DFT results

hybrid DFT (HSE06) gives RbGdS2 (space group R-3m) a theoretical band gap of 3.22 eV. Experimentally, RbGdS2 (R-3m) has a band gap of 3.86 eV (doped, band edge in photoluminescence excitation).

hybrid DFT (HSE06) gives YAlCO (space group R-3m) a theoretical band gap of 1.26 eV.

hybrid DFT (HSE06) gives GeTe2 (space group Fdd2) a theoretical band gap of 1.28 eV. Experimentally, GeTe2 (phase not stated) has an optical gap of 0.81 eV (film, annealed at 160 °C, partly crystallised, Tauc plot).

hybrid DFT (HSE06) predicts that InSn3Cl7 (space group C2/m) has a theoretical band gap of 3.15 eV.

r2SCAN+rVV10 predicts that In4SnS4 (space group Pa-3) has a theoretical band gap of 1.78 eV.

r2SCAN+rVV10 gives In4Bi (space group Cmce) a theoretical band gap of 0.00 eV.

DFT (r2SCAN) predicts that BaSn(PO4)2 (space group C2/m) has a theoretical band gap of 4.80 eV. Experiment gives it an optical gap of 3.65 eV (UV absorption edge, UV-Vis absorption).

hybrid DFT (HSE06) gives LaBiInGaO6 (space group Pc) a theoretical band gap of 4.20 eV.

DFT (r2SCAN) predicts that K3NpZr2S6 (space group C2/m) has a theoretical band gap of 0.00 eV.

PBEsol+SOC predicts that Nb4Mo (space group I4/m) (+1% biaxial strain in the (001) plane) has a theoretical band gap of 0.00 eV.

optB88-vdW gives LuAsO3 (space group R3m) a theoretical band gap of 4.26 eV.

hybrid DFT (HSE06) predicts that NbV2Al3 (space group C2/m) has a theoretical band gap of 0.00 eV.

hybrid DFT (HSE06) gives C10H10K2O8S2 (space group P21/c) a theoretical band gap of 3.63 eV.

hybrid DFT (HSE06) predicts that Ca2Sn2AsP (space group P4mm) has a theoretical band gap of 0.00 eV.

hybrid DFT (HSE06) predicts that SrFeOSe (space group Pnma) has a theoretical band gap of 2.74 eV.

hybrid DFT (HSE06) predicts that Na3Sm3HfS8 (space group R-3m) (remark: 4f levels left out) has a theoretical band gap of 2.78 eV.

hybrid DFT (HSE06) predicts that Dy6SeO12 (space group R-3) (remark: 4f levels left out) has a theoretical band gap of 3.75 eV.

DFT (r2SCAN) predicts that Fe4CoGa2 (space group R-3m) has a theoretical band gap of 0.00 eV.

hybrid DFT (HSE06) gives Ag2CrO2(PO4) (space group C2/m) a theoretical band gap of 1.76 eV.

B3LYP gives wurtzite-stannite Cu2CdGeS4 (space group Pmn21) a theoretical band gap of 1.76 eV. When Cu2CdGeS4 (Pmn21) is measured, the band gap is 2.05 eV (orthorhombic).

hybrid DFT (HSE06) predicts that Sr2Zn3F10 (space group C2/m) has a theoretical band gap of 6.80 eV.

DFT (r2SCAN) predicts that LaMnSi (space group P4/nmm) has a theoretical band gap of 0.00 eV.

hybrid DFT (HSE06) gives Gd3Si2O6Cl5 (space group C2/m) a theoretical band gap of 6.19 eV.

TPSS gives davemaoite (CaSiO3) (space group Pm-3m) (-1.5% biaxial strain parallel to (001)) a theoretical band gap of 4.64 eV.

hybrid DFT (HSE06) gives AgMo3O4(PO4)3 (space group P-1) a theoretical band gap of 2.18 eV.

hybrid DFT (HSE06) gives the (001) surface of CaAg2Sn (space group Pmmn) (10.6 Å film) a theoretical band gap of 0.00 eV.

hybrid DFT (HSE06) gives C8H7NO2S (space group P21/c) a theoretical band gap of 4.42 eV.

HSE03 predicts that HfWZn4 (space group F-43m) has a theoretical band gap of 0.00 eV.

DFT (r2SCAN) gives Hf3CSe3 (space group P21/m) a theoretical band gap of 0.00 eV.

hybrid DFT (HSE06) gives BaGa2As2 (space group P21/c) a theoretical band gap of 1.74 eV.

hybrid DFT (HSE06) gives YCO3F (space group P-62m) a theoretical band gap of 6.62 eV.

hybrid DFT (HSE06) gives AcCO (space group C2/m) a theoretical band gap of 4.60 eV.